First-principles data

crystal & space group & case & experimental value & method & remark & cell volume per atom [A^3/atom] \\
\hline
hexagonal Na3P & P63/mmc & - & volume = 23.32 Å³/atom (165 K, diffraction) & r2SCAN+rVV10 & - & 22.7 \\
LaCuTe & P-6m2 & - & - & PET-OMat-S (machine-learned potential) & - & 24.6 \\
Cu$_{2}$In$_{2}$SO$_{3}$ & Cm & - & - & r2SCAN & doubtful: the cells may differ in a second way, such as a distortion that only some of them made, so their differences needn't come from the stated change & 14.7 \\
LiO & C2/m & - & LiO (P63/mmc): volume = 8.47 Å³/atom (diffraction) & PET-OMAD-S (machine-learned potential) & - & 8.8 \\
Au$_{6}$In$_{5}$ & C2/m & uniaxial strain ε = -3% along [100] & - & SevenNet-l3i5 (machine-learned potential) & doubtful: it relaxed to a cell whose proportions differ from the given one's by over 8% & 22.1 \\
PdGe$_{1-x}$Si$_{x}$ (x = 0.25) & Pnma & random alloy & - & r2SCAN & - & 15.8 \\
La$_{2}$IrO$_{5}$ & I4/m & at 2.5 GPa & - & PBEsol & - & 14.1 \\
AuSiP & R3m & - & - & r2SCAN+rVV10 & - & 20.1 \\
PdNi$_{3}$ & P4/mmm & - & - & MEAM (force field) & - & 12.0 \\
InGaAl10N10As2 & P1 & - & - & PBEsol & - & 12.5 \\
PdGa7Al8Sb16 & P1 & - & - & PBEsol & - & 28.7 \\
Tl$_{23}$CuMg$_{4}$Cl$_{32}$ & Cmmm & - & - & HSEsol & - & 32.5 \\